Simulation summary

compound; space group; system; measured; method; remark; result
Pd₅PtTi₆; Cmmm, orthorhombic; -; -; DFT-r2SCAN; -; magnitude of the Ti spin magnetic moment with spin-orbit coupling 0.63 Bohr magnetons
O₁₈Ru₇Sr₂; P1̄, triclinic; -; -; PBEsol+U; without LO-TO splitting; highest Γ-point phonon frequency 772 1/cm
Ag₂F₇Sr₂; C2/m, monoclinic; -; -; DFT-HSE06; -; "magnitude of the largest Ag magnetic moment within atomic spheres 0.30 Bohr magnetons; magnitude of the largest F magnetic moment within atomic spheres 0.20 Bohr magnetons"
distorted perovskite HfS₃Sr; -; Sr_Hf, at the chemical potential limit most favorable to the defect; -; r2SCAN with HSE06 band edges; further charges may be stable; "ΔE_f(q = 0) with the Fermi energy at the VBM 2.22 eV; ΔE_f(q = -2) with the Fermi energy at the VBM 3.98 eV"
Y4RhPd3; Pmm2; -; -; DFT-r2SCAN; -; "Rh-site V_zz -5.08 ×10²¹ V/m²; EFG asymmetry parameter η at the Rh site 0.42"
La₆SSi₂Te₃; C2/m, monoclinic; -; -; r2SCAN+rVV10; -; ΔE_f -1.65 eV per atom
KPd2Pb2; C2/m; (201) surface; -; DFT-r2SCAN; -; surface energy σ 0.51 J/m2
CeCuF₈Rb₂; P1̄, triclinic; -; -; r2SCAN+U; -; magnetization 0.059 T
L21 CrGeRu₂; -; temperature: 300 K; -; DFT-r2SCAN; -; "lattice heat conductivity 26 W/mK; phonon thermal conductivity of the isotopically pure crystal 34 W/mK; κ_L at 100 nm grain size 19 W/mK; lattice thermal diffusivity 9.1 mm²/s; volumetric heat capacity at constant volume 2.86 MJ/(m³ K); heat-capacity-weighted relative anharmonic linewidth (% of phonon frequency) 0.29"
As₅Ga₄In; I4̄m2, tetragonal; using the InGa₄P₅ cell parameters; -; DFT-r2SCAN; -; "lowest optical phonon frequency at Γ (imaginary shown as negative) 40.90 1/cm; mean high-frequency relative permittivity 10.53; long-wavelength refractive index n_∞ averaged over polarisation directions 3.245"
C₃Mg₂; Pnnm, orthorhombic; ε_biax = +2% in the (001) plane, all other strains zero; -; rSCAN; -; "strain energy 7.220 meV atom⁻¹; mean in-plane stress σ_∥ (positive = tensile) 4.855 GPa"
Cl₆FrMo; C2/c, monoclinic; -; -; r2SCAN+U+rVV10; -; "average volume of francium atoms by Bader partitioning 39.1 Å³; average volume of molybdenum atoms by Bader partitioning 11.3 Å³; average volume of chlorine atoms by Bader partitioning 29.5 Å³"
Cu₂HfO₄; I4₁/a, tetragonal; -; -; r2SCAN+U; -; average volume per atom 10.1 A^3/atom
1T-SiTe₂; P3̄m1, trigonal; +3% [112̄0] uniaxial strain; -; BEEF-vdW; -; average volume per atom 29.6 A^3/atom
LiNiO₄P; Pnma, orthorhombic; -; a = 10.032, b = 5.854, c = 4.677 Å (olivine, single crystal, 300 K, Pnma setting, diffraction, on the paper's own axes); r2SCAN+U; -; "lattice parameter a 10.036 Å; b-axis lattice constant 5.852 Å; c lattice constant 4.676 Å"
AgAlS₄Sn; Imma, orthorhombic; -; -; r2SCAN with spin–orbit coupling; The undoped crystal's own electrons and holes change the coefficient by 10 μV/K or more up to 10¹⁹ per cm³ at 900 K, and the second set's often at heavier doping and lower temperature too. Those values hang on the gap, and on giving electrons and holes the same relaxation time. r2SCAN usually makes a gap too narrow. HSE06 gives these bands a gap of 1.41 eV; "intrinsic a-axis conductivity normalised by the relaxation time τ at 600 K 0.0024 ×10¹⁸ per Ω m s; intrinsic a-axis conductivity normalised by the relaxation time τ at 900 K 0.068 ×10¹⁸ per Ω m s; undoped conductivity σ along lattice vector b divided by scattering time τ at 600 K 0.0019 ×10¹⁸ per Ω m s; undoped conductivity σ along lattice vector b divided by scattering time τ at 900 K 0.056 ×10¹⁸ per Ω m s; σ_c/τ (undoped, 600 K) 0.0023 ×10¹⁸ per Ω m s; σ_c/τ (undoped, 900 K) 0.064 ×10¹⁸ per Ω m s"
CoIr₂Sc₄; R3̄m, rhombohedral; -; -; DFT-r2SCAN; -; "number of electrons in occupied 3d states per Sc atom 1.9; centre of gravity of the occupied Sc 3d states with respect to the Fermi energy -2.04 eV; number of electrons in occupied 3d states per Co atom 7.9; centre of gravity of the occupied Co 3d states with respect to the Fermi energy -1.57 eV; number of electrons in occupied 5d states per Ir atom 8.2; centre of gravity of the occupied Ir 5d states with respect to the Fermi energy -2.82 eV"
Li4WO5; P-1; Ta on W's site; -; DD-RSH-CAM; -; "charge-state transition level (0/−1) referenced to the VBM 2.29 eV; charge-state transition level (0/−1) under the CBM 4.35 eV"
Ba₄O₆Zr; R3̄c, rhombohedral; temperature: 300 K; -; DFT-r2SCAN; -; "ω at 50% κ_ph accumulation 46 1/cm; ω at 90% κ_ph accumulation 200 1/cm"
Bi₃Y₅; P6₃/mcm, hexagonal; -; -; r2SCAN+rVV10; -; "magnetization 0.064 T; spin polarization at the Fermi level -15 %"
AlPtNiZn; I-4m2; -; -; DFT-PBEsol; -; "lowest optical phonon frequency at Γ (imaginary shown as negative) 99.80 1/cm; phonon contribution to the basal-plane electrical resistivity at 300 K 6.733 μΩ-cm; c-axis resistivity due to electron-phonon scattering at 300 K 3.405 μΩ-cm; EPC constant λ 0.204; electronic mean free path at T = 300 K 25.02 nm"
Ag₂CeTe₄Tl₂; C2/m, monoclinic; -; -; r2SCAN+rVV10; -; average volume per atom 30.3 A^3/atom
Ir₂La₂Zn₃; C2/m, monoclinic; -; -; DFT-r2SCAN; -; interband ε_2 averaged over 800–2500 nm 34
Ca₃Pd₈Sb; R3m, rhombohedral; -; -; DFT-r2SCAN; -; "ε_2 at 3 eV excluding the intraband (Drude) term 12; ε_2 at 5 eV excluding the intraband (Drude) term 5.9"